Calculated properties

Calculations on Cu1 Ni1 O7 P2 (No. 2) with r²SCAN+U yield a Neel temperature of 19 K, a mean field temperature of 27 K, a Curie Weiss temperature of -17 K, a magnon bandwidth of 17 meV, a fastest magnon speed of 3.7 km/s and a slowest magnon speed of 1.0 km/s.
With r²SCAN+U, we obtain for BaCr2(SeO3)4 (P-1) a Neel temperature of 8.8 K, a mean field temperature of 16 K, a Curie Weiss temperature of -0.18 K, a magnon bandwidth of 4.0 meV, a fastest magnon speed of 0.49 km/s and a slowest magnon speed of 0.23 km/s.
Calculations on Cu1 Fe1 K1 S2 (No. 119) with r²SCAN yield a Neel temperature of 21 K, a mean field temperature of 68 K, a Curie Weiss temperature of -108 K, a magnon bandwidth of 8.8 meV and a fastest magnon speed of 3.4 km/s.
Calculations on NaYNiWO6 (P21) with r²SCAN+U yield a Neel temperature of 12 K, a mean field temperature of 18 K, a Curie Weiss temperature of -20 K, a magnon bandwidth of 5.3 meV, a fastest magnon speed of 3.6 km/s and a slowest magnon speed of 2.4 km/s. Measurements on NaYNiWO6 (P21) find a Néel temperature of 21 K (double perovskite, incommensurate sinusoidal spin order).
Calculations on Fe1 In1 Na2 O4 (No. 10) with r²SCAN+U yield a Neel temperature of 13 K, a mean field temperature of 34 K, a Curie Weiss temperature of -3.5 K, a magnon bandwidth of 7.8 meV and a fastest magnon speed of 1.5 km/s.
Calculations on Br5 Cl1 Rb2 Ta1 (No. 107) with r²SCAN+rVV10 yield a Neel temperature of 13 K, a mean field temperature of 31 K, a Curie Weiss temperature of -29 K, a magnon bandwidth of 16 meV and a fastest magnon speed of 13 km/s.
Calculations on O7 P2 V1 (No. 43) with r²SCAN+U yield a Neel temperature of 1.9 K, a mean field temperature of 2.7 K, a Curie Weiss temperature of -1.8 K, a magnon bandwidth of 1.6 meV, a fastest magnon speed of 0.71 km/s and a slowest magnon speed of 0.37 km/s. Measurements on O7 P2 V1 (C2/c) find a Néel temperature of 1.93 K (from the ³¹P NMR relaxation rate, on a polycrystal).
With r²SCAN, we obtain for V4MnGa (P4/mmm) a Neel temperature of 1350 K, a mean field temperature of 2350 K and a Curie Weiss temperature of -3430 K.
With r²SCAN+U+rVV10, we obtain for V(C4O4)F·2H2O (P21/c) a Neel temperature of 23 K, a mean field temperature of 73 K, a Curie Weiss temperature of -74 K, a magnon bandwidth of 19 meV, a fastest magnon speed of 11 km/s and a slowest magnon speed of 0.79 km/s.
With r²SCAN, we obtain for LaGdN2 (R-3m) a Neel temperature of 15 K, a mean field temperature of 25 K, a Curie Weiss temperature of 25 K and a magnon bandwidth of 2.8 meV.
With r²SCAN, we obtain for Hf2 In3 Ti1 (No. 65) a Neel temperature of 243 K, a mean field temperature of 307 K and a Curie Weiss temperature of -103 K.
Calculations on Cu1 La1 O3 (No. 127) with r²SCAN (remark: With all its spins parallel, the crystal lies 68 meV per spin above this order in r2SCAN, which is far less than in the model. So its spins don't follow the model, and none of these values can be relied on) yield a Neel temperature of 697 K, a mean field temperature of 912 K, a Curie Weiss temperature of -805 K, a magnon bandwidth of 533 meV and a fastest magnon speed of 200 km/s.